When CuH12Au2C4N8 (Pnma, Z = 4, 100 K, diffraction) is measured, the conventional cell volume is 1245 Å³.
Researchers measured RhSi (FeSi type, P213, 8 atoms per cell) and found that its conventional cell volume is 102.1 Å³.
When CeB6 (CaB6 type (D21), Pm-3m, Z = 1) is measured, the conventional cell volume is 70.96 Å³.
Researchers measured Ba7Al13 (P-3m1, Z = 1, 293 K, diffraction) and found that its conventional cell volume is 556.4 Å³.
Researchers measured Na2S (anti-fluorite, Fm-3m, 12 atoms per cell, 298 K) and found that its conventional cell volume is 279.4 Å³.
When TbCo3B2 (P6/mmm, 6 atoms per cell, X-ray diffraction) is measured, the conventional cell volume is 66.44 Å³.
When WSi2 (hexagonal C40, P6222, Z = 3) is measured, the conventional cell volume is 118.1 Å³.
When GeS (Pnma, 8 atoms per cell, 295 K) is measured, the conventional cell volume is 163.9 Å³.